Crystal & Space group & Case & Functional & Remark & Result & experimental value \\
\hline
silver thioarsenate & I4̄2m & - & HSE06 hybrid DFT & - & computed minimum vertical band gap 1.631 eV & - \\
La4B2N5 & C2/m & - & r2SCAN meta-GGA & - & orbital-resolved DOS at EF for La 5d (eV⁻¹ per La atom) 0.16; orbital-resolved DOS at EF for La 4f (eV⁻¹ per La atom) 0.031; orbital-resolved DOS at EF for B 2p (eV⁻¹ per B atom) 0.082; orbital-resolved DOS at EF for N 2p (eV⁻¹ per N atom) 0.043 & - \\
Ti₆Fe₅In₂ & I4/mmm & - & r2SCAN meta-GGA & - & modulus of rigidity (G) 46 GPa; modulus of elasticity in tension 120 GPa & - \\
ZnFe(CO₃)₂ & P1̄ & 600 K & r2SCAN+U & - & phonon frequency below which 50% of the heat is carried for a grain size of 100 nm 103 cm-1; phonon frequency below which 90% of the heat is carried for a grain size of 100 nm 302 cm-1 & - \\
Mg₂HfRh₄Ga & P4/mmm & - & r2SCAN meta-GGA & - & Hf-site Vzz 1.10 ×10²¹ V/m²; Hf-site field-gradient asymmetry parameter 0.00; absolute value of eQV_zz/h at the hafnium nucleus 89.9 MHz; highest ν_NQR(Hf) 19.3 MHz; Rh-site Vzz -3.21 ×10²¹ V/m²; Rh-site field-gradient asymmetry parameter 0.71 & - \\
C11H16N2O2SiW & P-1 & - & r2SCAN+rVV10 & - & closest H–C contact distance 1.08 angstrom; closest C–O contact distance 1.16 angstrom; NN N–N separation 1.20 angstrom; closest N–W contact distance 1.86 angstrom; closest Si–C contact distance 1.86 angstrom & - \\
SrHgO₂ & R3̄m & - & r2SCAN meta-GGA & - & modulus of rigidity (G) 14 GPa; modulus of elasticity in tension 38 GPa & - \\
ordered GeSe₀.₅S₀.₅(101) surface & P2₁/m & Ge-terminated, with Ge beneath, from the bulk band edges & r2SCAN+rVV10 & - & surface ionisation energy 5.05 eV & GeSe0.5S0.5 (alloy, Pnma): surface ionisation energy 5.6 eV (XPS) \\
Ho7PtI12 & R-3 & - & r2SCAN+rVV10 & - & electron effective mass in the ab plane 1.0 m0; electron effective mass along c 0.82 m0 & - \\
LaInOSe₂ & P4/nmm & - & r2SCAN meta-GGA & - & valence-band separation Ev1 − Ev2 0.00 eV & - \\
Sr₆ZrO₈ & Fm3̄m & Nb substituting for Zr & HSE06 hybrid DFT & - & trap level Et − Ev (+/0) 4.31 eV; donor ionization energy (+/0) 0.99 eV; acceptor ionization energy (0/-) 4.98 eV; trap depth Ec − Et (0/-) 0.32 eV; trap level Et − Ev (-/2-) 5.28 eV; trap depth Ec − Et (-/2-) 0.02 eV & - \\
beta′-arsenic telluride & - & n-type carriers & r2SCAN + SOC & The undoped crystal's own electrons and holes change the coefficient by 10 μV/K or more up to 10¹⁹ per cm³ at 600 K and up to 10²⁰ at 900 K, and the second set's often at heavier doping and lower temperature too. Those values hang on the gap, and on giving electrons and holes the same relaxation time. r2SCAN usually makes a gap too narrow. In the DFT code and without spin-orbit coupling, HSE06 gives these bands a gap of 0.62 eV & highest power factor normalised by the relaxation time at 300 K 11 ×10¹⁰ W/(m K² s); highest power factor normalised by the relaxation time at 600 K 32 ×10¹⁰ W/(m K² s); highest power factor normalised by the relaxation time at 900 K 49 ×10¹⁰ W/(m K² s) & - \\